DFT results

compound & space group & system & functional & average volume per atom [A^3/atom] & lab value \\
\hline
ordered YbSb2O4Br0.5Cl0.5 & I4/mmm, No. 139 & - & r2SCAN & 15.5 & - \\
Zr2MoRu & Fm-3m, No. 225 & - & LDA & 17.0 & - \\
alpha2-trititanium aluminide & - & (11-20)-plane biaxial strain: +0.5% & MACE-MPA-0+D3(BJ) (machine-learned potential) & 16.0 & unstrained Ti3Al (P63/mmc): volume = 16.72 Å³/atom (300 K, diffraction) \\
LaRuC2 & Cmcm, No. 63 & - & r2SCAN & 14.3 & - \\
Ti3Mn3SiAs2 & P-62m & - & r2SCAN & 14.7 & - \\
AuGaSe2 & C2, No. 5 & - & r²SCAN+rVV10 & 25.3 & - \\
Rb2Cl & P-3m1, No. 164 & - & r²SCAN+rVV10 & 51.8 & - \\
HfZr2N & C2, No. 5 & ε_[100] = +1%, uniaxial & MS-PBEl & 18.0 & - \\
PdSnGe & P4/nmm & - & r2SCAN & 20.4 & - \\
InB6Sb7 & R3, No. 146 & - & HSE06 & 19.8 & - \\
Y5CuS4 & I4/m & - & HSE06 & 21.4 & - \\
Cu2Sn2PBi3 & C2, No. 5 & - & PET-MAD-S 1.6 (machine-learned potential) & 28.6 & - \\
Ag2MgSiTe4 & I-4, No. 82 & - & r2SCAN & 31.3 & - \\
CsLuUS5 & Cmcm, No. 63 & - & r²SCAN+rVV10 & 26.7 & - \\
SrPdFeAs2 & F222, No. 22 & ε_[001] = +0.8%, uniaxial & PBEsol & 19.3 & - \\
NiAl2 & Fm-3m, No. 225 & - & HSE06 & 14.9 & - \\
Se & C2/m & at 1 GPa & rVV10 & 27.7 & Se (P21/c) at ambient pressure: volume = 29.81 Å³/atom (299 K, diffraction) \\
CuRh2O6 & Pmn21, No. 31 & - & r2SCAN & 10.1 & - \\
SrGaTaO5 & C2/c, No. 15 & - & r2SCAN & 13.6 & - \\
Ba3HfZrSnO9 & P3m1 & - & BLYP & 15.5 & - \\
DyFeRuSiC & Amm2 & - & r2SCAN & 14.2 & - \\
rock-salt SnS & Fm-3m & at 3 GPa & vdW-DF2 & 26.1 & SnS (Fm-3m) at ambient pressure: volume = 24.39 Å³/atom (diffraction) \\
NaTlCo2Cl8 & P-1, No. 2 & - & r²SCAN+U+rVV10 & 25.6 & - \\
PdSnSe3 & P21/m & - & r²SCAN+D3(BJ) & 22.9 & - \\
MoPt & Pmma, No. 51 & - & MEAM (force field) & 14.8 & - \\
BaSrCu & I4mm & - & r²SCAN+rVV10 & 36.7 & - \\
Ga2Al2NAs3 & Cm, No. 8 & - & PET-OMat-S (machine-learned potential) & 19.7 & - \\
MgInGaO4 & R3m, No. 160 & - & r2SCAN & 11.6 & - \\
KNa2YI6 & R3 & - & r²SCAN+rVV10 & 40.3 & - \\
orthorhombic CsPbBr3 & Pnma & -0.8% uniaxial strain along [001] & LDA & 34.1 & unstrained CsPbBr3 (Pnma): volume = 39.83 Å³/atom (diffraction) \\
Pb2CdTeO6 & P21/c & - & HSE06 & 14.3 & - \\
ordered Ba0.5Ca0.5AuAg & P-3m1, No. 164 & - & MS-B86bl & 26.1 & - \\